Computed values

With r2SCAN, harmonic, we obtain for ScSe2 (C2/m) a ratio of the lowest phonon gap's upper edge to its lower (1 if there is no gap) by r2SCAN of 1, a zero-point energy by r2SCAN of 30.1 meV per atom and a vibrational entropy at 298 K by r2SCAN of 102.3 J/(mol K).
Calculations on PbTi2O6 (lead titanium oxide) (Pbcn) with r2SCAN, harmonic yield a ratio of the lowest phonon gap's upper edge to its lower (1 if there is no gap) by r2SCAN of 1, a zero-point energy by r2SCAN of 67.6 meV per atom and a vibrational entropy at 298 K by r2SCAN of 164.7 J/(mol K).
With r2SCAN+rVV10, harmonic, we obtain for InO (I4/mmm) a ratio of the lowest phonon gap's upper edge to its lower (1 if there is no gap) by r2SCAN of 1.16, a zero-point energy by r2SCAN of 52.9 meV per atom and a vibrational entropy at 298 K by r2SCAN of 49.8 J/(mol K).
When Gd2Hf2O7 (Fd-3m) is measured, the heat capacity is 224.2 J/(mol K) (298.15 K, adiabatic calorimetry). With harmonic phonons (r2SCAN, with PBEsol's Born charges), we obtain for Gd2Hf2O7 (Fd-3m) a ratio of the lowest phonon gap's upper edge to its lower (1 if there is no gap) by r2SCAN of 1.1, a zero-point energy by r2SCAN of 58.6 meV per atom, a vibrational entropy at 298 K by r2SCAN of 263 J/(mol K) and a harmonic heat capacity at 298 K by r2SCAN of 220 J/(mol K).
With r2SCAN, harmonic, we obtain for W3Si4 (tungsten silicide) (I4/mmm) a ratio of the lowest phonon gap's upper edge to its lower (1 if there is no gap) by r2SCAN of 1.23, a zero-point energy by r2SCAN of 49.0 meV per atom and a vibrational entropy at 298 K by r2SCAN of 160.3 J/(mol K).
With r2SCAN, harmonic, we obtain for Cu8Si (copper silicide) (I4/mmm) a ratio of the lowest phonon gap's upper edge to its lower (1 if there is no gap) by r2SCAN of 1.02, a zero-point energy by r2SCAN of 32.8 meV per atom and a vibrational entropy at 298 K by r2SCAN of 281.7 J/(mol K).
Calculations on Ti7Co16Ge8Bi (Fm-3m) with r2SCAN, harmonic yield a ratio of the lowest phonon gap's upper edge to its lower (1 if there is no gap) by r2SCAN of 1.04, a zero-point energy by r2SCAN of 37.1 meV per atom and a vibrational entropy at 298 K by r2SCAN of 906 J/(mol K).
Calculations on YCuTe2 (yttrium copper telluride) (P2/m) with r2SCAN, harmonic yield a ratio of the lowest phonon gap's upper edge to its lower (1 if there is no gap) by r2SCAN of 1, a zero-point energy by r2SCAN of 20.8 meV per atom and a vibrational entropy at 298 K by r2SCAN of 172.0 J/(mol K).
Calculations on Fe8Ge2Si9 (P4/mmm) with r2SCAN+rVV10, harmonic yield a ratio of the lowest phonon gap's upper edge to its lower (1 if there is no gap) by r2SCAN of 1, a zero-point energy by r2SCAN of 55.0 meV per atom and a vibrational entropy at 298 K by r2SCAN of 386 J/(mol K).
With r2SCAN, harmonic, we obtain for AgO3Sb (Pmma) a ratio of the lowest phonon gap's upper edge to its lower (1 if there is no gap) by r2SCAN of 1.05, a zero-point energy by r2SCAN of 61.8 meV per atom and a vibrational entropy at 298 K by r2SCAN of 115.0 J/(mol K).
With r2SCAN, harmonic, we obtain for Sc3AlN2 (P63/mmc) (element: Al, at: M) a ratio of the lowest phonon gap's upper edge to its lower (1 if there is no gap) by r2SCAN of 1.06, a zero-point energy by r2SCAN of 60.1 meV per atom, a vibrational entropy at 298 K by r2SCAN of 114.6 J/(mol K), a lowest phonon at M (negative if imaginary) by r2SCAN of 103 cm⁻¹, a mean frequency of Al's vibrations by r2SCAN of 182 cm⁻¹ and a mean force constant of Al by r2SCAN of 62 N/m.
Calculations on cuprokalininite (Cr2CuS4) with r2SCAN, harmonic yield a ratio of the lowest phonon gap's upper edge to its lower (1 if there is no gap) by r2SCAN of 1.1, a zero-point energy by r2SCAN of 44.0 meV per atom and a vibrational entropy at 298 K by r2SCAN of 177.1 J/(mol K).
Calculations on intermetallic Ti9Mo3Al4 (Pm-3m) with r2SCAN, harmonic yield a ratio of the lowest phonon gap's upper edge to its lower (1 if there is no gap) by r2SCAN of 1.11, a zero-point energy by r2SCAN of 41.4 meV per atom and a vibrational entropy at 298 K by r2SCAN of 418 J/(mol K).
With r2SCAN, harmonic, we obtain for Be2InN4Sb (Pmn21) a ratio of the lowest phonon gap's upper edge to its lower (1 if there is no gap) by r2SCAN of 1.3, a zero-point energy by r2SCAN of 86.1 meV per atom and a vibrational entropy at 298 K by r2SCAN of 114.4 J/(mol K).
With r2SCAN, harmonic, we obtain for DyAgO2 (dysprosium silver oxide) (R-3m) a ratio of the lowest phonon gap's upper edge to its lower (1 if there is no gap) by r2SCAN of 1.27, a zero-point energy by r2SCAN of 50.0 meV per atom and a vibrational entropy at 298 K by r2SCAN of 115.6 J/(mol K).
With r2SCAN, harmonic, we obtain for CaScB3O7 (P21) a ratio of the lowest phonon gap's upper edge to its lower (1 if there is no gap) by r2SCAN of 1, a zero-point energy by r2SCAN of 106.8 meV per atom and a vibrational entropy at 298 K by r2SCAN of 126 J/(mol K).